Calculations on Sn₂Rh₂NbTa in Pm with r2SCAN meta-GGA yield a hole mass (at 2° from a) of 0.83 m_e, a hole mass (along b) of 0.84 m_e and a hole mass (at 2° from the normal to the ab plane) of 0.99 m_e. With GW (G0W0 from r²SCAN), we obtain for CdSr₂F₆ in Cmce a computed band gap of 7.91 eV. With r2SCAN meta-GGA, we obtain for Ni₆Er₃Si₂ in Im3̄m a permittivity at 633 nm (ε1) of -13 and a permittivity at 633 nm (ε2) of 29. With r2SCAN meta-GGA, we obtain for ScHf3N in Pmn21 a quadrupole coupling size (N) of 0.217 MHz and a highest NQR line (N) of 0.189 MHz. With PBEsol with spin–orbit coupling, we obtain for Ta₅Se₂ in I4/mmm a phonon energy below which half of the resistivity at 77 K lies of 13 meV. With r²SCAN+rVV10, we obtain for Cs₃SiS₃ in C2/m an electron mass (at 5° from [10−1]) of 0.52 m_e, an electron mass (along b) of 0.60 m_e and an electron mass (at 10° from [101]) of 4.1 m_e. With r2SCAN meta-GGA, we obtain for the (111) surface of NdRh3C in Pm-3m (ending in C over NdRh3) a work function of 3.95 eV. With DFT-LDA, we obtain for LaAlIn2O6 in R-3 a lowest optical phonon at the zone centre (negative if imaginary) of 107.7 cm⁻¹. With DFT (PBEsol), we obtain for LaTiPt2Ge2 in P-3m1 a lowest optical phonon at the zone centre (negative if imaginary) of 52.32 cm⁻¹. Calculations on SrRh₂Se₄O₁₂ in P2/m with r²SCAN with spin–orbit coupling yield a undoped Seebeck coefficient (best conducting, 900 K) of -192 μV/K, a undoped Seebeck coefficient (second, 900 K) of -817 μV/K and a undoped Seebeck coefficient (third, 900 K) of -567 μV/K. Calculations on AlTeAt in P1̄ with HSE06+D3(BJ) yield a volume of 34.5 Å³ per atom. With HISS, we obtain for CoNiCu3 in R3m a density of states within about 0.2 eV of the Fermi level of 0.274 states/eV per atom, a spin polarisation near the Fermi level of -26.64 % and a largest spin moment on one atom of 2.123 μB. Calculations on the (001) surface of LaBiOS2 in P4/nmm (ending in S over Bi) with r²SCAN+rVV10 yield an outer atoms move out from slab middle (S) of -0.14 Å. With r²SCAN+rVV10 with HSE06 band edges, we obtain for YOI on MgPSe3 (remark: this method failed a lab check: barrier for holes) a hole barrier from the lower sheet into the upper of 0.258 eV. With r2SCAN meta-GGA, we obtain for Mg3WN4 in Pmn21 (remark: without LO-TO splitting) a top optical phonon of 917 cm⁻¹. Calculations on Ru₂VTi₃Si₄ in Amm2 with vdW-DF yield a net moment of 0.09 μB per atom. With r²SCAN+U, we obtain for kagome-staircase V₂Ni₃O₈ (remark: without LO-TO splitting) a top optical phonon of 891 cm⁻¹. Experiment gives it a highest zone-centre phonon of 885 cm⁻¹ (orthorhombic Kagome-staircase, powder, 300 K, FTIR transmission). Calculations on W₂La₂Si₂C in C2/m with r2SCAN meta-GGA yield a band centre from the Fermi level (filled shells, Si 3p) of -3.00 eV, an electrons per atom (filled shells, C 2p) of 3.2 and a band centre from the Fermi level (filled shells, C 2p) of -3.24 eV. With r²SCAN+rVV10, we obtain for Bi₂Sb₃ in Cm an elastic constant (C44) of 25.2 GPa, an elastic constant (C55) of 24.9 GPa, an elastic constant (C66) of 33.0 GPa, an elastic constant (C15) of 16.4 GPa, an elastic constant (C25) of -15.7 GPa and an elastic constant (C35) of 0.2 GPa. Calculations on Ti₂HfP in Cmcm with r2SCAN meta-GGA yield an interband ε2 (3 eV) of 16 and an interband ε2 (5 eV) of 9.3. Calculations on AlGaZn₂Sc₄ in R3̄m with r2SCAN meta-GGA yield a quadrupole coupling size (Ga) of 0.346 MHz, a highest NQR line (Ga) of 0.173 MHz, a field gradient Vzz (Al) of -0.08 ×10²¹ V/m², a field gradient's asymmetry (Al) of 0.00, a quadrupole coupling size (Al) of 0.281 MHz and a highest NQR line (Al) of 0.084 MHz. With HSE06 with spin–orbit coupling, we obtain for Bi₂GeS₄ in R3̄m a undoped conductivity over relaxation time (a, 600 K) of 0.0072 ×10¹⁸ per Ω m s, a undoped conductivity over relaxation time (a, 900 K) of 0.14 ×10¹⁸ per Ω m s, a undoped conductivity over relaxation time (c, 600 K) of 0.0034 ×10¹⁸ per Ω m s and a undoped conductivity over relaxation time (c, 900 K) of 0.058 ×10¹⁸ per Ω m s. Calculations on C₁₁H₁₁BrO₂S in P1̄ with r²SCAN+rVV10 yield a quadrupole coupling size (Br) of 541 MHz and a highest NQR line (Br) of 271 MHz. Calculations on Ag₃SF in R3 with r2SCAN meta-GGA yield a computed non-polar reference's band gap of 0.53 eV. Calculations on a (110)-oriented perovskite GaYO₃ surface (outermost layer O, subsurface half a layer of O and Y) with r2SCAN meta-GGA yield a surface energy of 1.65 J/m². With r²SCAN+SOC, we obtain for the Nb_Sc defect (site 2 of 2) in Sc₈GeAs₅ in I4̄ (sublattice concentration 1/16) a density of states within about 0.4 eV of the Fermi level of 0.763 states/eV per atom. With mBEEF, we obtain for AlWO₄ in Cmmm (ε_biax = +3.6% in the (010) plane) a volume of 10.4 Å³ per atom. In experiments on unstrained AlWO4 (C2/m), the volume is 9.78 Å³/atom (diffraction). With r²SCAN+rVV10, we obtain for an orthorhombic YSi(010)/rhombohedral Sb₂Te₃(0001) junction (remark: this method failed a lab check: work of separation) a work of separation of 1.24 J/m². Calculations on NiCrBaAs₂ in I4̄m2 with r2SCAN meta-GGA yield a log moment slope with log volume of 1.04 and a hydrostatic bulk modulus of 64.6 GPa. Calculations on the (001) surface of Ca2ScSbO6 in P21/c (ending in 2 O over ScSb and, on the other side, ending in Ca2O2 over 2 O) with r2SCAN meta-GGA yield a mean surface energy of 1.39 J/m², a filled surface states above valence top of 0.55 eV, an empty surface states below conduction bottom of 1.26 eV and a mean tensile surface stress averaged over directions of 0.9 N/m. Calculations on In₃AuCo₂Ni₄ in Pm (ε_biax = +1.5% in the (001) plane) with SevenNet-l3i5 (machine-learned potential) yield an energy relative to the unstrained cell of 2.766 meV/atom and a mean in-plane stress, positive in tension of 1.827 GPa. Calculations on C6H4Cu2N4S2 in P21/c with r²SCAN+rVV10 yield an electrons per atom (filled shells, Cu 3d) of 9.7, a band centre from the valence band top (filled shells, Cu 3d) of -1.56 eV, an electrons per atom (filled shells, C 2p) of 2.4, a band centre from the valence band top (filled shells, C 2p) of -6.32 eV, an electrons per atom (filled shells, N 2p) of 3.5 and a band centre from the valence band top (filled shells, N 2p) of -5.75 eV.